Calculated properties

r²SCAN+rVV10 predicts that rock-salt scandium antimonide (Fm$\bar{3}$m, cubic) has a mean atomic volume of 25.1 Å^3/atom. In the lab, ScSb (Fm-3m) shows a volume of 25.05 Å³/atom (diffraction).
HSE06 hybrid DFT predicts that MnSr$_2$Cl$_6$ (P2$_1$/c, monoclinic) has a max abs(m) in Mn atomic spheres of 4.45 μ_B.
r2SCAN meta-GGA predicts that SrBiO$_5$As (P$\bar{1}$, triclinic) (at 600 kelvin) has a frequency below which phonons contribute 50% of κ$_L$ in 100 nm grains of 45 cm^-1 and a frequency below which phonons contribute 90% of κ$_L$ in 100 nm grains of 407 cm^-1.
r2SCAN meta-GGA gives ordered Sr$_{0.5}$Ca$_{0.5}$AlSi (P$\bar{3}$m1, trigonal) a mean atomic volume of 23.6 Å^3/atom.
r²SCAN+D3(BJ) predicts that In$_6$S$_2$Se$_2$Te$_5$ (C2/m, monoclinic) (lattice fixed to that of Sb$_6$S$_2$Se$_2$Te$_5$) has a min. optical phonon freq. at Γ (imag. as negative) of -83.74 cm^-1.
r2SCAN meta-GGA gives In$_4$Pt$_4$Ba (P4$_2$/nmc, tetragonal) a ħω_p of 4.01 eV, an rms Fermi velocity ⟨v_F²⟩^(1/2) of 5.50 ×10⁵ m/s, a ρ$_0$ × λ of 18.6 ×10⁻¹⁶ Ω m², a minimum plasma frequency of 3.66 eV, a largest principal value of ω$_p$ of 4.18 eV and a ρλ along the most favorable axis of 17.4 ×10⁻¹⁶ Ω m².
r²SCAN+U shifted to the HSE06 gap predicts that NiMoO$_4$ (nickel molybdate) (Cmcm, orthorhombic) has a long-wavelength index of refraction of 2.09, an ε$_{inf}$ of 4.39, a refractive index n (λ = 589 nm) of 2.15, a zero-frequency electronic birefringence Δn(0) of 0.052, a refractive-index anisotropy at 589 nm of 0.054 and a V-number of 26.
r²SCAN+rVV10 and r²SCAN predicts that CaRbSb (P4/nmm, tetragonal) has a mean polar LO phonon energy of 14 meV.
r²SCAN+rVV10 shifted to the HSE06 gap predicts that BaSr5As4 (C2/m) has an a-axis refractive index at 589 nm of 3.06, a refractive index n in the crystallographic c direction at λ = 589 nm of 3.10 and a n$_b$(589 nm) of 3.59.
r2SCAN meta-GGA gives Ag$_3$SbS$_4$ (Pmn2$_1$, orthorhombic) an average Bader volume of Ag of 22.5 Å3, an average Bader volume of Sb of 19.6 Å3 and an average Bader volume of S of 26.7 Å3.
r2SCAN meta-GGA predicts that AlRu$_5$Zr$_4$ (P4/mmm, tetragonal) has a modulus of elasticity in shear of 92.5 GPa, a Young's modulus of 240 GPa, a Poisson ratio (ν) of 0.30, a mass per unit volume of 9.00 g/cm^3, a K of 195 GPa and an A$_U$ of 0.43.
r²SCAN+D3(BJ)-ATM gives β-gallia a calculated direct gap E$_g$,dir of 3.053 eV. Measurements on Ga2O3 (C2/m) find a smallest direct gap of 4.9 eV (β, ARPES).
G₀W₀@r²SCAN gives In$_3$Se$_2$S$_2$ (C2/m, monoclinic) a Fermi-level band narrowing in r2SCAN-based single-shot GW of -4 %, a G0W0 occupied bandwidth (r2SCAN starting point) of 7.69 eV and a quasiparticle renormalization factor Z at E$_F$ from G₀W₀ on top of r²SCAN of 0.701.
r²SCAN+rVV10 predicts that Cs$_5$P$_2$I (I4/mcm, tetragonal) has a minimum P–P interatomic distance of 2.30 Å, a Cs–P nearest-neighbor distance of 3.44 Å and a Cs–I nearest-neighbor distance of 3.90 Å.
r2SCAN meta-GGA predicts that Mo$_2$AgSbO$_8$ (I$\bar{4}$, tetragonal) has a 5p-projected electron count per Sb site in the occupied bands of 1.2, a DOS-weighted average of E − E$_{VBM}$ over occupied Sb 5p states of -5.15 eV, a 2p-projected electron count per O site in the occupied bands of 4.8 and a DOS-weighted average of E − E$_{VBM}$ over occupied O 2p states of -3.44 eV.
r²SCAN+rVV10 predicts that Ge4TeSe3 (Pmn21) has a m*$_h$,a of 0.11 m_e, a m$_h$* (∥ b) of 0.14 m_e and a hole effective mass along the c axis of 2.1 m_e.
r²SCAN+rVV10 gives the tetragonal Sn(101)/tetragonal Nb$_4$O$_5$(201) interface a work of separation W$_{sep}$ of 1.38 J/m^2, a minimum distance across the interface d$_{min}$ of 2.21 Å and a contact potential difference of 0.484 eV.
r²SCAN+rVV10 shifted to the HSE06 gap predicts that RbHgIrCl6 (P312) has a n$_{⊥c}$ (λ = 589 nm) of 2.00 and a refractive index n in the crystallographic c direction at λ = 589 nm of 1.85.
r2SCAN meta-GGA gives PtMgCa (P$\bar{6}$2m, hexagonal) (remark: metallic, and in good metals electrons carry most of the heat) a bulk-to-shear modulus ratio of 2.09, a speed of sound (longitudinal) of 4.10 km/s, a S-wave velocity V$_S$ of 2.21 km/s, an average speed of sound of 2.47 km/s, a Debye temperature of 264 K and a minimum phonon thermal conductivity of 0.61 W m-1 K-1.
r2SCAN meta-GGA gives TcTiSi (Pnma, orthorhombic) a bulk modulus B$_0$ of 204 GPa.
r²SCAN+rVV10 with HSE06 band edges predicts that Pnma Sb2Se3(100) on R3m BaTiO3(11-20) has an E$_v$(film) - E$_v$(substrate) of 1.54 eV and an E$_c$(film) - E$_c$(substrate) of -0.79 eV.
DFT (PBEsol) predicts that WLuCa$_2$O$_6$ (C2/m, monoclinic) has a min. optical phonon freq. at Γ (imag. as negative) of 93.50 cm^-1.
r2SCAN meta-GGA gives Ga$_4$LaSr (P6/mmm, hexagonal) a wavelength of the reflectance dip of 520 nm and a dip reflectance of 40 %.
r2SCAN meta-GGA gives Zn$_2$IrSc$_8$ (C2/m, monoclinic) a stiffness matrix element C$_{44}$ of 52.0 GPa, a stiffness matrix element C$_{55}$ of 14.0 GPa, a stiffness matrix element C$_{66}$ of 49.4 GPa, a stiffness matrix element C$_{15}$ of -3.1 GPa, a stiffness matrix element C$_{25}$ of 1.6 GPa and a stiffness matrix element C$_{35}$ of -0.7 GPa.
HSE06 hybrid DFT predicts that Ti on Al's site in Al2SiTe (I-42d) has a donor level (0/+) above E$_v$ of 0.34 eV, a donor level (0/+) below E$_c$ of 1.24 eV, an acceptor level (−/0) above E$_v$ of 1.25 eV and an acceptor level (−/0) below E$_c$ of 0.33 eV.
HSE06 hybrid DFT predicts that Co$_5$V$_4$Sb$_5$(110) (I$\bar{4}$, tetragonal) (Sb termination above Co, from the bulk band edges) has a surface electron affinity χ of 3.67 eV.
r²SCAN+rVV10 gives MgIn5Te8 (C2) a stiffness matrix element C$_{55}$ of 5.5 GPa, a stiffness matrix element C$_{66}$ of 10.0 GPa and a stiffness matrix element C$_{25}$ of 0.2 GPa.
r2SCAN meta-GGA gives Cr$_4$MnZnSe$_8$ (F$\bar{4}$3m, cubic) a bulk modulus B$_0$ of 76 GPa.
r²SCAN+U gives FeOCl (ferric oxychloride) (Pmmn, orthorhombic) a bulk modulus B$_0$ of 31 GPa. As measured, it has a bulk modulus of 45 GPa (FeOCl type, 6 K, XRD equation of state).
r2SCAN meta-GGA gives a Sb/ZnO(000$\bar{1}$) Schottky contact a specific interfacial energy of 1.11 J/m^2.
r²SCAN + spin-orbit coupling gives electron transport in WMgYNaO$_6$ (P2$_1$, monoclinic) (remark: The electrons are so heavy that they may hop rather than move in bands, which the calculation assumes) a Seebeck coefficient (1e+18 cm⁻³ doping, 300 K) of -698 μV/K, a Seebeck coefficient (1e+19 cm⁻³ doping, 300 K) of -500 μV/K, a Seebeck coefficient (1e+20 cm⁻³ doping, 300 K) of -308 μV/K and a Seebeck coefficient (1e+21 cm⁻³ doping, 300 K) of -145 μV/K.
HSE06 + spin-orbit coupling gives electron transport in ordered Mg$_{0.75}$Hg$_{0.25}$Te (P$\bar{4}$3m, cubic) a (S²σ/τ)_max at room temperature of 2.9 ×10¹⁰ W/(m K² s), a (S²σ/τ)_max at T = 600 K of 8.5 ×10¹⁰ W/(m K² s) and a (S²σ/τ)_max at T = 900 K of 15 ×10¹⁰ W/(m K² s).